DFT results

Calculations on RhTi₃Zr₂ in R3̄m, No. 166 with r2SCAN yield an interband ε2 (3 eV) of 16 and an interband ε2 (5 eV) of 11.

Calculations on Bi₂Zn₂Sr in Fmmm, No. 69 with r2SCAN+rVV10 yield an interband ε2 (0.5 eV) of 15, an interband ε2 (0.75 eV) of 16, an interband ε2 (1 eV) of 14, an interband ε2 (1.25 eV) of 8.6, an interband ε2 (1.5 eV) of 10 and an interband ε2 (2 eV) of 19.

With r2SCAN+rVV10 with HSE06 band edges, we obtain for a Mn_In center in InCdPS in R3m, No. 160 (remark: further charges may be stable) a zero phonon line (electron capture at charge 0) of 0.88 eV.

Calculations on a Ti_Zr center in ordered Hf₀.₅Zr₀.₅O₂ in Cmmm, No. 65 with r2SCAN with HSE06 band edges yield a transition level above valence band (+1/0) of 0.60 eV, a transition level below conduction band (+1/0) of 4.69 eV, a transition level above valence band (0/-1) of 3.84 eV, a transition level below conduction band (0/-1) of 1.45 eV, a transition level above valence band (-1/-2) of 4.89 eV and a transition level below conduction band (-1/-2) of 0.40 eV.

With r2SCAN, we obtain for Pd₅Sr in P6/mmm, No. 191 a shear modulus of 49 GPa and a Young's modulus of 130 GPa.

With r2SCAN+rVV10, we obtain for Sc₃CeNa₃Se₈ in R3̄m, No. 166 a mean Bader basin volume (Na) of 9.5 Å³, a mean Bader basin volume (Ce) of 18.9 Å³, a mean Bader basin volume (Sc) of 10.8 Å³ and a mean Bader basin volume (Se) of 36.2 Å³.

Calculations on CrNiAsO₆ in P4₂nm, No. 102 with r2SCAN+U yield a states at the Fermi level per eV per atom of its element (Ni 3d) of 0.21, a states at the Fermi level per eV per atom of its element (Cr 3d) of 0.29, a states at the Fermi level per eV per atom of its element (As 4s) of 0.005, a states at the Fermi level per eV per atom of its element (As 4p) of 0.012 and a states at the Fermi level per eV per atom of its element (O 2p) of 0.13.

Calculations on B2 W₀.₅Mo₀.₅ with r2SCAN yield a width of the hyperbolic range of photon energy of 0.00 eV, a chroma C* of 1, a lightness L* of 79, a redness a* of 1, a yellowness b* of -1 and a least plasma energy over polarisations of 7.17 eV.

With r2SCAN+D3(BJ)+SOC, we obtain for PtGe₂ in Pnnm, No. 58 (lattice fixed to that of PtSi₂) a density of states within about 0.2 eV of the Fermi level of 0.288 states/eV per atom.

With r2SCAN+rVV10 with HSE06 band edges, we obtain for the SmSF(001) [P4/nmm]/SnTe(111) [Fm3̄m] interface, coincidence cell 2 (remark: 4f levels left out) a valence offset (film less substrate) of -2.52 eV and a conduction offset (film less substrate) of -0.735 eV.

With HSE06, we obtain for LaRbS₂ in R3̄m, No. 166 a calculated band gap of 3.5 eV. In experiments on LaRbS2 (R-3m), the band gap is 3.84 eV (doped, band edge in photoluminescence excitation).

Calculations on AuKRbP in P2₁/m, No. 11 with LDA yield a calculated band gap of 0.8 eV.

With r2SCAN+rVV10, we obtain for InLiTe₂ in Pna2₁, No. 33 a formation energy of -0.7 eV/atom.

Calculations on ZnCu₃W₂ in P4/mmm, No. 123 with PET-OMat-S (machine-learned potential) (remark: without LO-TO splitting) yield a highest zone-center phonon frequency of 228 cm-1.

Calculations on a F_S center in sodalite-type Mg₄P₆N₁₂S with r2SCAN with HSE06 band edges yield a zero phonon line (hole capture at charge 0) of 3.66 eV, a relaxation energy (hole capture at charge 0) of 1.17 eV, a mean phonon energy (hole capture at charge 0) of 47 meV, a lower bound on the Huang Rhys factor (hole capture at charge 0) of 24.7 and an emission peak if radiative (hole capture at charge 0) of 2.49 eV.

Calculations on SnBa₂Se₂S₂ in P2₁/m, No. 11 with r2SCAN+rVV10 yield an energy above hull of 0.0 meV/atom, a cohesive energy of 4.45 eV/atom, a density of 4.76 g/cm³ and a formation energy with spin-orbit coupling of -1.668 eV/atom.

With r2SCAN, we obtain for PtFe₂ in I4₁/amd, No. 141 a net magnetic moment of 2.1 μB/atom.

Calculations on Zr₃Ba₄O₁₀ in I4/mmm, No. 139 with r2SCAN yield a volume of 16 Å³/atom.

Calculations on Ba2SrAg3 in P4/mmm with r2SCAN (remark: metallic, and in good metals electrons carry most of the heat) yield a bulk over shear modulus of 2.14, a longitudinal sound speed of 2.75 km/s, a transverse sound speed of 1.48 km/s, a mean sound speed of 1.65 km/s, a Debye temperature of 154 K and a minimum lattice thermal conductivity of 0.31 W/(m K).

With r2SCAN+rVV10, we obtain for the AuRuSc₂ (111) surface in Fm3̄m, No. 225 a surface energy of 1.8 J/m2.

With EV93, we obtain for GaAl₂Mn in P6₃/mmc, No. 194 a net magnetic moment of 0.4 μB/atom.

With r2SCAN, we obtain for the (01-12) surface of MgGeF6 in R-3 (ending in F over 2 F, from the bulk band edges) a surface ionization energy of 11.2 eV.

With HSE12s, we obtain for Sn₃Se₄ in R3̄m, No. 166 a calculated band gap of 0.0 eV.

Calculations on Sc₄SiSeS₂ in P2/m, No. 10 with r2SCAN yield a permittivity at 633 nm (ε1) of 4.1 and a permittivity at 633 nm (ε2) of 9.7.